Simulation summary

VBiF6 (R-3, No. 148) / r²SCAN (remark: doubtful: it relaxed to a cell whose proportions differ from the given one's by over 8%) / magnetization M 0.25 μ_B/atom
Cu2AgAsTe4 (I-4, No. 82) / r²SCAN+rVV10 / atomic volume 27.6 Å^3/atom
K2PrZrP3O12 (P213, No. 198) / r²SCAN / atomic volume 15.3 Å^3/atom; vs measured: volume = 14.60 Å³/atom (diffraction)
ZrSc3Tl3Te8 (R-3m, No. 166) / r²SCAN+rVV10 / Vzz at the Zr nucleus -1.80 ×10²¹ V/m² / Zr quadrupolar asymmetry parameter ηQ 0.00 / abs(CQ) for Zr 7.67 MHz / highest-frequency Zr NQR line 2.30 MHz
AgCo3C (Pm-3m, No. 221) / GGA-PBEsol (remark: without LO-TO splitting) / maximum zone-center phonon frequency (no LO-TO splitting) 555 cm-1
Cs4BaF6 (R-3c) / r²SCAN / Vzz at the Ba nucleus -1.42 ×10²¹ V/m² / Ba quadrupolar asymmetry parameter ηQ 0.00 / abs(CQ) for Ba 8.13 MHz / highest-frequency Ba NQR line 4.06 MHz / Vzz at the F nucleus -0.85 ×10²¹ V/m² / F quadrupolar asymmetry parameter ηQ 0.76
VNaCs2O4 (P21/m, No. 11) / r²SCAN / Fröhlich polaron constant α of conduction electrons 8.36 / hole Fröhlich parameter αh 12.8 / mean longitudinal optical phonon energy 32 meV
TiSi(001) (Pnma) with a MgAu(110) (Pm-3m) overlayer, coincidence cell 2 / r²SCAN+rVV10 / separation work 1.95 J/m2 / minimum atom–atom distance between film and substrate 2.46 angstrom / work function of MgAu minus that of TiSi 0.146 eV
Fe4Ni5Zn (Pmmm) / r²SCAN / density of electronic states at εF 0.51 per eV per atom
ZnCd2Te3 (Cc, No. 9) / r²SCAN+rVV10 / shortest Zn–Te bond length 2.64 angstrom / shortest Cd–Te bond length 2.81 angstrom
Ba3Cu2Zn (P4/mmm) / r²SCAN / absorptive part of the interband relative permittivity at 3 eV 6.9 / absorptive part of the interband relative permittivity at 5 eV 4.3
Ga6Se5S (P3m1) / HSE06+D3(BJ) / atomic volume 23.1 Å^3/atom
GaFeI6 (Cm, No. 8) / r²SCAN / largest atomic spin magnetic moment 3.643 Bohr magnetons
In5P4Sb (I-4, No. 82) / GFN1-xTB (tight binding) / atomic volume 27.8 Å^3/atom
hexagonal boron nitride, interstitial Zn / r²SCAN+rVV10 with HSE06 band edges / (2+/+) double donor level above the valence band 2.17 eV / (2+/+) double donor level below the conduction band 3.34 eV / (+/0) donor level above the valence band 2.75 eV / (+/0) donor level below the conduction band 2.77 eV / (0/-) acceptor level above the valence band 5.27 eV / (0/-) acceptor level below the conduction band 0.25 eV
Mn3F8 (Cc) / r²SCAN+U+rVV10 / electron m* (∥ b) 5.0 m_e / me* along a 11 m_e
Sr2CoHfO6 (P4/mmm) / r²SCAN+U (remark: has imaginary modes; may be too low, without LO-TO splitting) / maximum phonon wavenumber 912 cm-1
AlInAuCa (Amm2, No. 38) / r²SCAN (remark: metallic, and in good metals electrons carry most of the heat) / B/G ratio 1.68 / speed of sound (longitudinal) 4.17 km s⁻¹ / shear-wave speed cs 2.40 km s⁻¹ / Debye velocity 2.67 km s⁻¹ / TD 285 K / minimum phonon thermal conductivity 0.64 W/(m·K)
PaGaF6 (Fm-3m, No. 225) / r²SCAN / shortest Pa–F bond length 2.10 angstrom / shortest Ga–F bond length 2.58 angstrom
Zn3PdMg2 (R-3m, No. 166) / r²SCAN / spectral reflectance R(λ) at 450 nm 58 % / spectral reflectance R(λ) at 550 nm 68 % / spectral reflectance R(λ) at 633 nm 69 % / spectral reflectance R(λ) at 650 nm 69 %
rutile TiO2 (P42/mnm) / r²SCAN / non-SOC r2SCAN band gap 2.22 eV; vs measured: band gap = 3.0 eV (rutile, bulk)
barium metasilicate (P212121, No. 19), p-type transport / HSE06 + spin-orbit coupling (remark: The holes are so heavy that they may hop rather than move in bands, which the calculation assumes) / S (300 K, doping 1e+18 cm⁻³) 754 uV/K / S (300 K, doping 1e+19 cm⁻³) 555 uV/K / S (300 K, doping 1e+20 cm⁻³) 358 uV/K / S (300 K, doping 1e+21 cm⁻³) 172 uV/K
CoPd (R-3m), at 6 GPa / r²SCAN / magnetization M 1.10 μ_B/atom; vs measured: CoPd (Fm-3m) at ambient pressure: saturation moment per atom = 1.16 μB (extrapolated to 0 K and infinite field, magnetic induction)
CuNi2Ru (11-20) (R3m, No. 160), 7.7 Å thick / GAM (remark: doubtful) / magnetization M 0.61 μ_B/atom
Sn5In2Ba2 (P4/mmm, No. 123) / r²SCAN / formation enthalpy -0.38 eV/atom
Bi2Pb2O7 (Cm, No. 8) / r²SCAN / shortest Pb–O bond length 2.13 angstrom / shortest Bi–O bond length 2.18 angstrom
Co(0001)–PdS2 monolayer interface / r²SCAN+rVV10 with HSE06 band edges (remark: the sheet didn't stay whole; this method failed a lab check: a barrier's change between two contacts, against spectra) / Ec − EF at the interface 0.707 eV / EF − Ev at the interface 1.53 eV
SnCu5Pt6 (Immm, No. 71) / r²SCAN / platinum 5d density of states at the Fermi energy per eV per platinum atom 0.37 / copper 3d density of states at the Fermi energy per eV per copper atom 0.22 / tin 5s density of states at the Fermi energy per eV per tin atom 0.095 / tin 5p density of states at the Fermi energy per eV per tin atom 0.25
GaIn3Sr3 (C2/m, No. 12) / r²SCAN / strontium 4d density of states at the Fermi energy per eV per strontium atom 0.32 / indium 5s density of states at the Fermi energy per eV per indium atom 0.022 / indium 5p density of states at the Fermi energy per eV per indium atom 0.43 / gallium 4s density of states at the Fermi energy per eV per gallium atom 0.009 / gallium 4p density of states at the Fermi energy per eV per gallium atom 0.26
RhAgTeO6 (P-31c, No. 163) / HSE / calculated VBM–CBM gap 0.36 eV
NbTa2S6 (C2/m, No. 12) / r²SCAN+rVV10 / incompressibility 46 GPa
GaIn3N4 (Cm, No. 8), In 3d5/2 core electrons / HSE / binding energy relative to the valence band maximum 440.07 eV